Experimental results

Measurements on SrCr2O7 (P42/nmc, 80 atoms per cell, diffraction) yield a unit cell volume of 1188 Å³.

By experiment, one obtains for Sc (hcp, P63/mmc, 2 atoms per cell) a unit cell volume of 49.83 Å³.

Measurements on HoNi4Au (MgSnCu4 type, F-43m, Z = 4, X-ray diffraction) yield a unit cell volume of 348 Å³.

Measurements on TbB4 (tetragonal, P4/mbm, 20 atoms per cell) yield a unit cell volume of 204.1 Å³.